First-principles data

According to r2SCAN+rVV10, InIrSe3 (space group R-3) has an energy of formation of -0.5 eV per atom. According to a hybrid's calculation of manganese's light (HSE06 ΔSCF on r2SCAN+U's structure, scaled to measurement), YCuMg3S5 (space group Cmcm) has an energy of Mn²⁺'s emission of 1.8 eV. At the r2SCAN+rVV10 level, NaPb2PuBr8 (space group P-1) shows an energy above hull of 46 meV/atom, a cohesive energy of 3.34 eV/atom, a density of 5.30 g/cm³ and a formation energy with spin-orbit coupling of -1.369 eV/atom. According to rVV10, ZrGe3S2Se6 (space group Pm) (remark: without LO-TO splitting) has a top optical phonon of 301 cm⁻¹. According to rev-vdW-DF2, AlB2-type BaGa2 has a volume of 29 Å³ per atom. At the r2SCAN level, ScAuAl2 (space group Cmcm) shows a shear modulus of 61.1 GPa, a Young's modulus of 155 GPa, a Poisson ratio of 0.27, a density of 6.90 g/cm³, a hydrostatic bulk modulus of 112 GPa and a universal anisotropy index of 0.55. According to r2SCAN+U, AgMnF5 (space group C2/c) has a plasma frequency of 1.87 eV, a rms Fermi velocity of 3.18 ×10⁵ m/s, a resistivity times mean free path of 47.5 ×10⁻¹⁶ Ω m², a lowest plasma frequency of 0.89 eV, a highest plasma frequency of 2.53 eV and a resistivity times mean free path along best axis of 24.8 ×10⁻¹⁶ Ω m². At the HSE06 + SOC level, electron transport in ordered W0.5Mo0.5S2 (space group P-6m2) shows a Seebeck coefficient at 300 K (doping 1e+18 per cm³) of -536 μV/K, a Seebeck coefficient at 300 K (doping 1e+19 per cm³) of -338 μV/K, a Seebeck coefficient at 300 K (doping 1e+20 per cm³) of -150 μV/K and a Seebeck coefficient at 300 K (doping 1e+21 per cm³) of -63 μV/K. According to r2SCAN, CdGaIO6 (space group P-31c) has an energy of formation of -1.1 eV per atom. At the SOGGA level, MgHfNi2 (space group Fm-3m) (remark: without LO-TO splitting) shows a top optical phonon of 312 cm⁻¹. According to r2SCAN, YCu2Zn2 (space group I4/mmm) has a bulk modulus of 97 GPa. At the r2SCAN level, Mg3Pd2Cu (space group P4/mmm) shows a colour CIELAB (L*) of 86, a colour CIELAB (a*) of 5, a colour CIELAB (b*) of 6 and a colour CIELAB (C*) of 8.